Cr3Mg2O8 (space group P-1, no. 2); r2SCAN+U; Pugh's ratio B/G: 2.37; vl: 7.44 km/s; shear wave velocity: 3.87 km/s; average sound speed v_avg: 4.33 km/s; Debye temp.: 593 K; theoretical minimum κL: 1.8 W/mK
MoTaFeO6 (space group P42nm, no. 102); r2SCAN+U; Pugh's ratio B/G: 2.41; vl: 6.75 km/s; shear wave velocity: 3.49 km/s; average sound speed v_avg: 3.90 km/s; Debye temp.: 516 K; theoretical minimum κL: 1.5 W/mK
Zr4AuAs (space group P4/mcc); DFT (r2SCAN) (remark: metallic, and in good metals electrons carry most of the heat); Pugh's ratio B/G: 2.18; vl: 4.91 km/s; shear wave velocity: 2.62 km/s; average sound speed v_avg: 2.93 km/s; Debye temp.: 319 K; theoretical minimum κL: 0.75 W/mK
Zr2Ru3Si4 (space group C2/c); DFT (r2SCAN) (remark: metallic, and in good metals electrons carry most of the heat); Pugh's ratio B/G: 1.88; vl: 6.90 km/s; shear wave velocity: 3.85 km/s; average sound speed v_avg: 4.28 km/s; Debye temp.: 519 K; theoretical minimum κL: 1.3 W/mK
ordered CaAuIn0.5Ga1.5 (space group Cm, no. 8); DFT (r2SCAN) (remark: metallic, and in good metals electrons carry most of the heat); Pugh's ratio B/G: 1.73; vl: 3.96 km/s; shear wave velocity: 2.26 km/s; average sound speed v_avg: 2.52 km/s; Debye temp.: 273 K; theoretical minimum κL: 0.63 W/mK
TaHf2Se6 (space group C2/m, no. 12); r2SCAN+rVV10 (remark: metallic, and in good metals electrons carry most of the heat); Pugh's ratio B/G: 1.78; vl: 2.92 km/s; shear wave velocity: 1.65 km/s; average sound speed v_avg: 1.84 km/s; Debye temp.: 188 K; theoretical minimum κL: 0.41 W/mK
NiTi2Si2 (space group C2/m, no. 12); DFT (r2SCAN) (remark: metallic, and in good metals electrons carry most of the heat); Pugh's ratio B/G: 2.17; vl: 7.39 km/s; shear wave velocity: 3.95 km/s; average sound speed v_avg: 4.42 km/s; Debye temp.: 548 K; theoretical minimum κL: 1.5 W/mK
GeTe (space group R-3m, no. 166); r2SCAN+rVV10; Pugh's ratio B/G: 1.38; vl: 3.07 km/s; shear wave velocity: 1.87 km/s; average sound speed v_avg: 2.06 km/s; Debye temp.: 201 K; theoretical minimum κL: 0.41 W/mK; vs measured: GeTe (R3m): longitudinal speed of sound 3437 m/s, or 3.437 km/s, transverse speed of sound 1.8 km/s (polycrystal, resonant ultrasound spectroscopy), mean speed of sound 2.19 km/s (polycrystal, 295 K, ultrasonic pulse-echo); GeTe (rhombohedral, R3m): Debye temperature 215.3 K (ceramic, 300 K, from elastic constants, derived from ultrasonic sound velocities)
CoFeHf2 (space group Fm-3m, no. 225); DFT (r2SCAN) (remark: metallic, and in good metals electrons carry most of the heat); Pugh's ratio B/G: 1.90; vl: 4.63 km/s; shear wave velocity: 2.57 km/s; average sound speed v_avg: 2.86 km/s; Debye temp.: 341 K; theoretical minimum κL: 0.87 W/mK
KTaS5 (space group P21/c); DFT (r2SCAN); Pugh's ratio B/G: 2.03; vl: 2.96 km/s; shear wave velocity: 1.62 km/s; average sound speed v_avg: 1.80 km/s; Debye temp.: 186 K; theoretical minimum κL: 0.42 W/mK
Ga2IrRhCa (space group I-4m2, no. 119); DFT (r2SCAN) (remark: metallic, and in good metals electrons carry most of the heat); Pugh's ratio B/G: 2.47; vl: 4.39 km/s; shear wave velocity: 2.25 km/s; average sound speed v_avg: 2.52 km/s; Debye temp.: 286 K; theoretical minimum κL: 0.72 W/mK
C6H6N2O4 (space group Pc, no. 7); r2SCAN+rVV10; Pugh's ratio B/G: 2.29; vl: 4.12 km/s; shear wave velocity: 2.16 km/s; average sound speed v_avg: 2.42 km/s; Debye temp.: 349 K; theoretical minimum κL: 1.1 W/mK